[LDA] LaScO3 (lanthanum scandate) (P-6m2, #187): lowest ω_opt(Γ) (< 0 if imaginary) = 121.6 cm⁻¹, average ε∞ = 4.036, zero-frequency electronic refractive index (directional average) = 2.009 [experiment: LaScO3 (Pnma): refractive index 2.11 (film, ellipsometry at 400 nm)]
[PBEsol] cubic indium phosphide (F-43m, #216), -1.5% uniaxial strain along [111]: lowest ω_opt(Γ) (< 0 if imaginary) = 298.0 cm⁻¹, directionally averaged lattice thermal conductivity κL at 300 K = 60.96 W/(m·K), κL perpendicular to c at 300 K = 61.89 W/(m·K), c-axis κ_lat at 300 K = 59.11 W/(m·K), Tr(κL)/3 at 300 K with zero isotopic mass variance = 61.59 W/(m·K) [experiment: InP (F-43m): thermal conductivity 0.68 W/(cm K) (300 K, n-type); unstrained InP (cubic, F-43m): thermal conductivity 68 W/(m K) (300 K)]
[PBEsol] O3-NaCoO2 (R-3m), at 5 GPa: lowest ω_opt(Γ) (< 0 if imaginary) = 216.6 cm⁻¹, directionally averaged lattice thermal conductivity κL at 300 K = 42.48 W/(m·K), κL perpendicular to c at 300 K = 55.43 W/(m·K), c-axis κ_lat at 300 K = 16.58 W/(m·K), Tr(κL)/3 at 300 K with zero isotopic mass variance = 42.51 W/(m·K) [experiment: NaCoO2 (R-3m) at ambient pressure: thermal conductivity 37 W/(m K) (in the basal plane, 300 K)]
[MACE-MPA-0 (machine-learned potential)] PbCaTi2O6 (Pmm2, #25) (remark: doubtful: it relaxed to a cell whose proportions differ from the given one's by over 8%): lowest ω_opt(Γ) (< 0 if imaginary) = 76.81 cm⁻¹
[PBEsol] SnGeTe2, sheet, +4% biaxial strain in its plane: lowest ω_opt(Γ) (< 0 if imaginary) = 45.96 cm⁻¹
[PBEsol] ilmenite-type magnesium metastannate (R-3, #148): lowest ω_opt(Γ) (< 0 if imaginary) = 153.8 cm⁻¹, directionally averaged lattice thermal conductivity κL at 300 K = 12.94 W/(m·K), κL perpendicular to c at 300 K = 13.08 W/(m·K), c-axis κ_lat at 300 K = 12.66 W/(m·K), Tr(κL)/3 at 300 K with zero isotopic mass variance = 13.23 W/(m·K) [experiment: MgSnO3 (phase not stated): thermal conductivity 0.0808 W/(cm K) (321.7 K, bulk density 5.18 g/cm3, water absorption 0.26%), thermal conductivity 0.0761 W/(cm K) (317.3 K, bulk density 5.18 g/cm3, water absorption 0.26%)]
[PBEsol] NiAg2Al (F-43m): lowest ω_opt(Γ) (< 0 if imaginary) = 137.2 cm⁻¹
[PBEsol] ordered Mg0.5Cd0.5S (P-4m2, #115), +1% biaxial strain in the (001) plane: lowest ω_opt(Γ) (< 0 if imaginary) = 82.52 cm⁻¹, directionally averaged lattice thermal conductivity κL at 300 K = 11.32 W/(m·K), κL perpendicular to c at 300 K = 12.41 W/(m·K), c-axis κ_lat at 300 K = 9.129 W/(m·K), Tr(κL)/3 at 300 K with zero isotopic mass variance = 11.66 W/(m·K)